Calculated properties

formula  space group  case  functional  volume [Å³ per atom]  experimental value
Sr4Mg3Ag2  C2/m  -  r2SCAN  33.6  -
PbSnSeTe  P21/m  -  vdW-DF-cx  30.0  -
InGa6N4As3  R3m  +1% biaxial strain parallel to (0001)  HSE06  16.8  -
elemental selenium  C2221  +0.5% uniaxial deformation along [100]  rev-vdW-DF2  28.4  unstrained Se (P21/c): volume 29.81 Å³/atom (299 K, diffraction)
SrAlSbO5  C2/c  -  r2SCAN  13.1  -
TiV2Al  P4/mmm  -  r2SCAN  15.1  -
ScAg5As  P4/mmm  +2% biaxial strain in the (001) plane  r2SCAN+SOC  19.5  -
ordered Ga1.5Al0.5O3  Cmc21  -  HSE06  10.5  -
Au5Zn5Ga2  P-1  -  r2SCAN  16.9  -
Ba3Cu2O5  Cmcm  -  r2SCAN  16.8  -
GaRhO2(SeO3)  Pna21  NM calculation  r2SCAN+U+rVV10  10.8  -
ordered Mg0.5Cd0.5SnPAs  P1  +1.5% uniaxial deformation along [100]  PET-OMat-S (machine-learned potential)  27.5  -
Hf8Rh2O  C2/m  -  r2SCAN  18.8  -
CaCu2Sn2  C2/m  -1% uniaxial deformation along [001]  MACE-MPA-0 (machine-learned potential)  21.7  -
Cs3Rb3AlF8  R-3m  -  r2SCAN  24.4  -
Ba3SrPd  Pm-3m  -  r2SCAN  52.5  -
Ca3Cu6P5  Pmmn  -  r2SCAN  15.9  -
Y3NiAl3Ge2  P-62m  -  r2SCAN  19.3  volume 19.31 Å³/atom (diffraction)
descloizite (lead zinc vanadate hydroxide)  -  -  r2SCAN+U  12.0  -
In4HgSeTe2  P2/m  -  PBEsol  27.1  -
Cs2AlInC4O12  P-1  -  PBEsol  14.0  -
kyawthuite (bismuth antimonate)  -  -  optB86b-vdW  13.2  volume 12.86 Å³/atom (293 K, diffraction)
GaTi2SiN5  C2/c  -  r2SCAN  10.5  -
Ba12PdAu6  R-3  -  r2SCAN  43.6  -